Simulation summary

Compound & Symmetry & Case & Functional & ΔHf [eV/atom] & expt. \\
\hline
RuCu & Pmma, orthorhombic & - & DFT-r2SCAN & 0.03 & - \\
In6Ga2N & Fm-3m, cubic & - & DFT-r2SCAN & 0.26 & - \\
HgGeSe & Pmn21 & - & DFT-PBEsol & -0.10 & - \\
LiNbO3-type NiTiO3 & - & - & r2SCAN+U & -2.47 & NiTiO3 (R-3): formation enthalpy = -287.35 kcal/mol, or -2.4921 eV/atom (298 K) \\
Ti0.375Al0.625N & P6_3mc, hexagonal & random substitutional alloy & DFT-r2SCAN & -1.48 & - \\
GdYBr6 & C2, monoclinic & - & r2SCAN+rVV10 & -2.11 & - \\
MgIn2Ga6 & P6/mmm, hexagonal & - & DFT-r2SCAN & 0.05 & - \\
CdHgZn2Se4 & P-42m, tetragonal & - & MS-B86bl & -0.49 & - \\
CoAuSn6 & R-3, rhombohedral & - & DFT-PBEsol & -0.05 & - \\
B33 HfNi & Cmcm & - & DFT-r2SCAN & -0.50 & formation enthalpy = -96.7 kJ/mol (by direct synthesis calorimetry) \\
Pb7Si3C4 & R3m, rhombohedral & - & GAM & 1.02 & - \\
Sn4AsI2Br3 & C2/m, monoclinic & - & DFT-r2SCAN & -0.59 & - \\
Ta2W3Ti2 & R-3m, rhombohedral & - & DFT-HSE06 & 0.05 & - \\
Ca3Gd4O9 & R3 & - & DFT-r2SCAN & -3.39 & - \\
Ba3SrRh4Co4Sn8 & I4mm, tetragonal & - & PET-OMat-S (machine-learned potential) & -0.36 & - \\
CaIrP & P-6m2, hexagonal & - & OFR2 & -0.92 & - \\